Crystal, Space group, Case, Functional, Cell volume per atom [Å³/atom], experiment
Mn2Pb3Se3Te2, R-3m, -, PBEsol, 26.2, -
vanadium chromium boride (VCr2B4), Immm, -, r2SCAN, 8.2, -
Cu2InGa4, C2/m, +3% biaxial strain in the (100) plane, PET-OMAD-S (machine-learned potential), 17.3, -
barium magnesium oxide (Ba3MgO), Pm-3m, -, r2SCAN, 35.0, -
Cs4UGe8O20, P21/c, -, r2SCAN+U, 17.3, "volume = 17.05 Å³/atom (296 K, diffraction)"
YCoSn2 intermetallic, Immm, -, r2SCAN, 21.4, -
iron oxide (Fe32O35), P1, -, r2SCAN+U, 10.5, -
MoNi2Al, P4/mmm, -, MACE-MPA-0 (machine-learned potential), 12.5, -